DFT results

Calculations on a 2D sheet of monoclinic ScTaS6 (Pm, no. 6) (1 layer) with LDA yield an energy of cleavage of 0.30 J/m2. Calculations on a 2D sheet of trigonal thallium thiogallate (P3m1, no. 156) (4 layers) with PBE+D3(BJ) yield an energy of cleavage of 0.42 J/m2. Calculations on CuInTe2 (I-42d) with GGA-PBEsol yield a second-order elastic constant C44 of 28.35 GPa, a Poisson's ratio (Voigt–Reuss–Hill average) of 0.321, a v_L (polycrystal) of 3.595 km s⁻¹, a polycrystalline transverse sound velocity of 1.846 km s⁻¹ and a Θ_D (elastic) of 199.0 K. Experimentally, it has a Poisson's ratio of 0.313, a longitudinal speed of sound of 3.52 km/s (at room temperature, by ultrasonic pulse-echo, on a polycrystal), a transverse speed of sound of 1.85 km/s (at room temperature, by ultrasonic pulse-echo, on a polycrystal) and a Debye temperature of 195 K (chalcopyrite, calorimetric, 0 K value, low-temperature specific heat). Calculations on 1T-stannic sulfide (-1.5% biaxial strain in the (0001) plane) with PBE+D3(BJ) yield a CBM effective mass of 0.38 mₑ. Calculations on tetragonal aluminium antimonate (I4_1md, no. 109) with a calculation of effective masses (r2SCAN on HSE06's structure, without spin-orbit coupling) yield a smallest principal effective mass of holes of 1.33 mₑ, a highest hole effective mass in any crystal direction of 1.92 mₑ, an energy separation to the next band at the valence band maximum of 0.70 eV, a smallest vertical gap to the next band up among states near the conduction band edge of 2.38 eV and a smallest energy separation to the next band among states near the valence band maximum of 0.61 eV. With r2SCAN+rVV10, we obtain for orthorhombic GeS (Pnma) an average volume per atom of 20.9 A^3/atom. Experiment gives it a volume of 20.54 Å³/atom (diffraction). Calculations on rock-salt LiCl (Fm-3m) with HSE06@PBE yield a calculated minimum direct energy gap of 7.764 eV. In the lab, it shows a band gap of 9.4 eV. With r²SCAN, we obtain for orthorhombic SrEuNb2O6 (Cmmm, no. 65) (remark: the magnetic order is undecided) a maximum on-site magnetic moment of 6.77 μB, a μ_0M of 0.62 T, an absolute value of the spin polarization at E_F of 10 % and a FM stabilisation energy against the most favourable competing order of 2 meV per magnetic atom. Calculations on tetragonal BaIr2P2 (I4/mmm, no. 139) with r²SCAN yield a flat-surface absorptance averaged over the solar spectrum of 56 %, a −ε_1/ε_2 at 633 nm of 0.00, a reflectance at 633 nm of 38 %, a visible light transmission (VLT) at 10 nm film thickness of 40 %, a ΔR between polarizations at 633 nm of 2 points and a second-highest principal plasma energy divided by the highest of 1. With Boltzmann equation in PET-MAD, on a structure that the potential relaxed and DFT didn't, we obtain for trigonal TlCuSnSe3 (P-31m, no. 162) (temperature: 300) an isotropic average of the lattice thermal conductivity κ_l at 300 K from MLP-based BTE calculations of 0.62 W/(m K), a κ_L along the highest-κ_L direction (BTE, MLIP, 300 K) of 0.75 W/(m K), a MLIP-BTE phonon thermal conductivity at 300 K, minimised over all directions of 0.37 W/(m K), a max/min LTC anisotropy at 300 K (MLIP-BTE) of 2.05, a κ_L,avg (300 K, isotopically pure, BTE, MLIP) of 0.63 W/(m K) and a mean ratio of phonon linewidth to phonon frequency at 300 K from the Boltzmann equation with MLIP force constants of 4.9 %. With GGA-PBE, we obtain for the orthorhombic CrGeTe2 (100) surface (Pnnm, no. 58) (13.6 Å film) a ⟨d_NN⟩ of 2.808 Å, a slab thickness between the outermost nuclei of 12.97 Å and a minimum interatomic distance of 2.724 Å. Calculations on rocksalt calcium monotelluride (Fm-3m, no. 225) (+2% biaxial strain in the (001) plane, other dimensions held) with HSE06@PBE yield a calculated minimum direct energy gap of 3.570 eV. Calculations on MgH2 (R3) with r²SCAN yield an average volume per atom of 10.9 A^3/atom. When MgH2 (P42/mnm) is measured, the volume is 10.27 Å³/atom (diffraction). Calculations on antifluorite dilithium sulfide (at 15 GPa) with PET-OMAD-S (machine-learned potential) yield a v_L (polycrystal) of 8.434 km s⁻¹, a polycrystalline transverse sound velocity of 4.789 km s⁻¹ and a Θ_D (elastic) of 694.4 K. With r2SCAN, from the optical spectrum, we obtain for orthorhombic PdInSn (Pnma, no. 62) a plasma frequency of the Drude term of 6.29 eV. Calculations on tetragonal CaMnBi2 (P4/nmm, no. 129) (+1.5% shear strain between [110] and [001]) with r²SCAN (remark: not the ground state) yield a D(E) averaged from about 0.2 eV below to about 0.2 eV above E_F of 0.527 states/eV per atom, a spin polarisation of the electronic states near the Fermi level of -24.77 % and a largest on-site spin moment of 4.139 μB. In the lab, unstrained CaMnBi2 (P4/nmm) shows an ordered moment of 3.73 μB (for Mn, 10 K, neutron powder diffraction). With LDA, we obtain for monoclinic Cu6Ga4S9 (Cm, no. 8) an enthalpy of formation of -0.54 eV atom⁻¹. With r2SCAN+rVV10, we obtain for Pb3V2O8Cl2 (P2/c) a theoretical density of 7.01 g cm⁻³, a decomposition energy ΔE_d (compound minus competing phases) of 66 meV atom⁻¹ and an atomization energy per atom of 4.84 eV atom⁻¹. With r2SCAN+U, we obtain for TlMnF4 (C2/c) an average volume per atom of 15.1 A^3/atom. With r²SCAN, we obtain for cubic NaRuO3 (Fd-3m, no. 227) a maximum on-site magnetic moment of 1.41 μB, a μ_0M of 0.00 T and a FM stabilisation energy against the most favourable competing order of -115 meV per magnetic atom. Calculations on tetragonal Ti2RuAl (P4/mmm, no. 123) (on the lattice of Ti2RuCu) with SevenNet-l3i5 (machine-learned potential) yield a G_Hill of 31.63 GPa, a Young's modulus (Voigt–Reuss–Hill average) of 89.49 GPa, a second-order elastic constant C11 of 229.1 GPa, a second-order elastic constant C12 of 169.7 GPa, a second-order elastic constant C13 of 157.4 GPa and a second-order elastic constant C33 of 179.3 GPa. With HSE, we obtain for tetragonal Ba2BiCoO6 (I4/mmm, no. 139) a calculated band-gap energy of 1.55 eV. Calculations on rhombohedral Zn2HfSnO6 (R3, no. 146) (+1.2% biaxial strain in the (11-20) plane) with SevenNet-0 (machine-learned potential) yield an average volume per atom of 12.0 A^3/atom. Calculations on trigonal BeMgZnTe3 (P3m1, no. 156) with GGA-PBE yield a Θ_D (elastic) of 226.3 K.